Computed values

We ran a hybrid's calculation of manganese's light (HSE06 ΔSCF on r²SCAN+U's structure, scaled to measurement) on F4 Mg1 Sr1 in No. 36 and found that its emission energy E_em of Mn²⁺ is 1.983 eV.
We ran r²SCAN+rVV10 on C24H24N2O2 in No. 2 and found that its 2p orbital population per N atom (occupied states) is 3.8 and its DOS-weighted average of E − E_VBM over occupied N 2p states is -5.03 eV.
When a nanosheet of As2 S1 Te2 (bilayer, parallel stacking, Te over S) is calculated with PET-MAD-S 1.6+D3(BJ) (machine-learned potential), the bilayer binding energy is 0.345 J m⁻².
We ran r²SCAN+U+rVV10 on Cl4 K2 Mn1 in No. 14 and found that its formation energy relative to the convex hull is 35 meV atom⁻¹ and its volumetric mass density is 2.30 g/cm3.